| Formula | Symmetry | Case | observed | Functional | Remark | Result |
|---|---|---|---|---|---|---|
| GdBi₂O₄Br | #123 | for T = 300 K | - | r²SCAN | - | median group velocity of heat-carrying phonons along the direction of lowest thermal conductivity 1.2 km/s; median relaxation time of heat-carrying phonons along the lowest-κ direction 49 ps |
| Dy₃(SeO₃)₄F | #186 | - | - | r²SCAN | has imaginary modes | maximum phonon wavenumber 893 1/cm; highest zone-center longitudinal optical phonon frequency 893 1/cm |
| AgHS | #39 | two-dimensional structure, 4 layers thick | - | MGGAC | - | conduction band minimum below the vacuum level 3.57 eV |
| BaCu | #194 | - | - | r2SCAN+rVV10 | - | atomic volume 34.8 A^3/atom |
| SrPdCuSn₂ | #119 | - | - | r²SCAN | - | bandwidth of hyperbolic dispersion 0.00 eV; mean interband ε″ (800–2500 nm) 15 |
| Ba₂SrI₆ | #189 | - | - | HSE | - | theoretical E_g^dir 3.810 eV |
| Pd₈BiTe₂ | #12 | - | - | r²SCAN | - | palladium 4d density of states at the Fermi energy per eV per palladium atom 0.29; bismuth 6s density of states at the Fermi energy per eV per bismuth atom 0.062; bismuth 6p density of states at the Fermi energy per eV per bismuth atom 0.48; tellurium 5s density of states at the Fermi energy per eV per tellurium atom 0.073; tellurium 5p density of states at the Fermi energy per eV per tellurium atom 0.45 |
| KNaAs₂O₆ | #15 | - | - | r²SCAN | - | K 3p electron count per atom (filled states) 6.0; K 3p-band center vs. VBM (occupied states) -10.55 eV; As 4s electron count per atom (filled states) 0.5; As 4s-band center vs. VBM (occupied states) -8.29 eV; As 4p electron count per atom (filled states) 1.3; As 4p-band center vs. VBM (occupied states) -4.44 eV |
| AgCuAsS₄ | #82 | - | - | r²SCAN | - | V_zz(As) 0.41 ×10²¹ V/m²; η of the EFG at As 0.00; abs(C_Q) for As 3.08 MHz; highest NQR transition frequency for As 1.54 MHz; V_zz(S) 18.8 ×10²¹ V/m²; η of the EFG at S 0.33 |
| ZnGa₇ | #225 | - | - | r²SCAN | metallic, and in good metals electrons carry most of the heat | Pugh's ductility index (B/G) 10.1; longitudinal wave velocity 3.21 km/s; transverse speed of sound 0.95 km/s; average speed of sound 1.08 km/s; Debye temperature T_D 124 K; amorphous limit of the lattice thermal conductivity 0.42 W/m-K |
| Ca5Ga6O14 | Cmc21 | Mn on Ga's site, site 8b at 0.14 0.15 0.74 | - | r2SCAN with HSE06 band edges | - | number of unpaired electrons (q = +2) 2; number of unpaired electrons (q = +1) 3; number of unpaired electrons (q = 0) 4; number of unpaired electrons (q = -1) 5 |
| Y₀.₅La₀.₅OF | #129 | statistically disordered mixed crystal | - | HSE | - | theoretical band gap with SOC 6.27 eV |
| Ba2MgIn3Sn4 | P-4m2 | 119Sn Mössbauer spectrum | - | r²SCAN | - | ⟨δ⟩ relative to CaSnO₃ or SnO₂ 2.19 mm/s |
| Ba₈Rh₂Pt | #12 | - | - | r2SCAN+rVV10 | - | atomic volume 46.3 A^3/atom |
| LaCuIn | P63/mmc | - | - | GGA-PBEsol | - | K_0 57 GPa |
| La₂W₃O₁₂ | #15 | lanthanum vacancy diffusion, ion charge: 3, path: the easiest | - | r2SCAN on a learned potential's paths | - | diffusion energy barrier 1.59 eV |
| BaGeF₆ | #166 | hole-type charge carriers | - | r2SCAN + spin-orbit coupling | - | maximum PF/τ at room temperature 8.8 ×10¹⁰ W/(m K² s); maximum PF/τ at 600 K 19 ×10¹⁰ W/(m K² s); maximum PF/τ at 900 K 23 ×10¹⁰ W/(m K² s) |
| BaSrGa₂Si₂ (011̄2) surface | #164 | terminated by Ga over Si | - | r²SCAN | - | E_vac − E_F 3.27 eV |
| La2Ti3O9 | P63/m | - | - | r²SCAN | - | atomic volume 15.8 A^3/atom |
| Mn₂Fe₃Cr(PO₄)₆ | #1 | - | - | r2SCAN+U | - | VBM offset between the two spin channels 0.56 eV; opposite-spin conduction band edge above the CBM 1.99 eV |
| Pm3̄n Nb₃Au (100) on an I4/mcm Zr₂Ni (101) substrate | - | - | - | r2SCAN+rVV10 | - | interface separation energy 4.03 J/m²; shortest film–substrate distance 2.44 Å; work function difference (Nb₃Au minus Zr₂Ni) 0.96 eV |
| SrInPuO6 | P-31c | - | - | r²SCAN | - | minimum Pu–O interatomic distance 2.01 Å; minimum In–O interatomic distance 2.18 Å; minimum Sr–O interatomic distance 2.53 Å |
| GeSiSe₃ | #12 | hole-type charge carriers | - | HSE06 + spin-orbit coupling | - | maximum PF/τ at room temperature 9.9 ×10¹⁰ W/(m K² s); maximum PF/τ at 600 K 18 ×10¹⁰ W/(m K² s); maximum PF/τ at 900 K 24 ×10¹⁰ W/(m K² s) |
| MgCd3Se4 | P-43m | - | - | r2SCAN and r2SCAN+rVV10 | - | low-frequency dielectric constant 8.8 |
| Li₈CoO₆ | #185 | - | - | r2SCAN+U | - | ΔE_f -1.87 eV/atom |
| TaMoN | #129 | - | volume = 12.34 Å³/atom (diffraction) | r2SCAN-L | - | atomic volume 12.5 A^3/atom |
| α-SrUO₄ | - | - | - | r²SCAN | - | hole eff. mass (ab plane) 1.5 m_0; c-axis hole mass m_h,c 4.0 m_0 |
| MgO | #160 | - | - | r²SCAN | - | wavenumber of the lowest-lying optical phonon at the Brillouin zone centre (negative if imaginary) 150.5 1/cm |
| Tl₃Ce₂PuS₆ | #12 | - | - | r2SCAN+rVV10 | - | CBM effective mass 18.00 m_0 |
| Ca₃Zn₃Te₂O₁₂ garnet | - | aluminum-for-zinc substitution, at the defect's most favorable μ limit | - | r2SCAN with HSE06 band edges | further charges may be stable | formation energy in the +1 charge state with the Fermi level at the valence band maximum -2.77 eV |
| Ba₄Ag₃Zn | #25 | - | - | r²SCAN | - | ΔE_f -0.23 eV/atom |
| Sr₄FeRh₂O₉ | #150 | - | - | HSE | - | theoretical minimum direct energy gap 1.69 eV |